First-principles data

| Formula | Space group | System | lab value | Theory | Remark | Result |
|---|---|---|---|---|---|---|
| AcCsOSe | R3m | - | - | DFT-r2SCAN | - | volume 30.5 Å3/atom |
| BCl$_{2}$KO$_{3}$Zn$_{2}$ | R32 | nitrogen-for-oxygen substitution, in the growth that favours it most | - | r2SCAN with HSE06 band edges | - | formation energy with the Fermi level at midgap 2.23 eV |
| C$_{16}$H$_{17}$CuNO$_{4}$S | P$\bar{1}$ | - | - | r2SCAN+rVV10 | - | NN H–C separation 1.08 Å; NN C–O separation 1.26 Å; NN N–C separation 1.34 Å; nearest-neighbour C–C distance 1.39 Å; NN C–S separation 1.76 Å; NN Cu–O separation 1.97 Å |
| NbCuSi | P4/nmm | - | - | DFT-r2SCAN | metallic, and in good metals electrons carry most of the heat | K/μ 1.79; longitudinal speed of sound 6.80 km/s; sound velocity v$_{T}$ (shear mode) 3.85 km/s; v$_{m}$ 4.28 km/s; Debye temperature 529 K; lower limit of lattice thermal conductivity 1.4 W m-1 K-1 |
| cubic LaPt$_{2}$(111) on a trigonal BaMg$_{2}$Bi$_{2}$(0001) substrate | - | - | - | r2SCAN+rVV10 | - | d$_{min}$ (film–substrate) 2.62 Å; interface dipole -1.07 eV |
| delafossite silver indium oxide | - | - | volume 14.63 Å³/atom (diffraction) | DFT-r2SCAN | - | volume 14.8 Å3/atom |
| cobalt(II) hexafluoroarsenate (Co(AsF$_{6}$)$_{2}$) | P$\bar{1}$ | - | - | r2SCAN+U+rVV10 | - | C45 4.6 GPa; C46 -0.2 GPa; C56 -4.0 GPa |
| Ca4Nb2O9 | P-3c1 | (0001) surface | - | DFT-r2SCAN | - | surface energy 0.86 J/m² |
| C9H9NO4 | P-1 | - | - | r2SCAN+rVV10 shifted to the HSE06 gap | - | n (λ = 589 nm, E at 5° to a) 1.62; refractive index at 589 nm approximately along c* 1.84; refractive index at 589 nm for light polarized at 18° to b 1.90 |
| Si2BAs | I-42d | - | - | DFT-r2SCAN | - | one-dimensional r.m.s. amplitude of vibration of silicon atoms at 298 K 0.067 Å; one-dimensional r.m.s. amplitude of vibration of boron atoms at 298 K 0.070 Å; one-dimensional r.m.s. amplitude of vibration of arsenic atoms at 298 K 0.064 Å |
| AgCdY$_{2}$ | P4/mmm | - | - | DFT-PBEsol | - | volume 24.0 Å3/atom |
| rhombohedral Bi$_{2}$Te$_{2}$S(0001) on a rhombohedral Bi$_{2}$Se$_{3}$(0001) substrate | - | - | - | r2SCAN+rVV10 | - | interface separation energy 0.30 J/m²; d$_{min}$ (film–substrate) 3.77 Å |
| VPd6Ag | P4/mmm | - | - | DFT-r2SCAN | - | volume 14.9 Å3/atom |
| hexagonal tungsten carbide | P$\bar{6}$m2 | rhenium-for-tungsten substitution, 1 in 18 | - | PET-OMAD-S (machine-learned potential) | - | substitutional energy 0.58 eV |
| dicobalt carbide (Co$_{2}$C) | Pnnm | - | - | DFT-HSE06 | - | calculated E$_{g}$ 0.00 eV |
| lithium barium fluoride (LiBaF$_{3}$) | Pm$\bar{3}$m | - | - | DFT-r2SCAN | - | average electron effective mass 0.61 m₀ |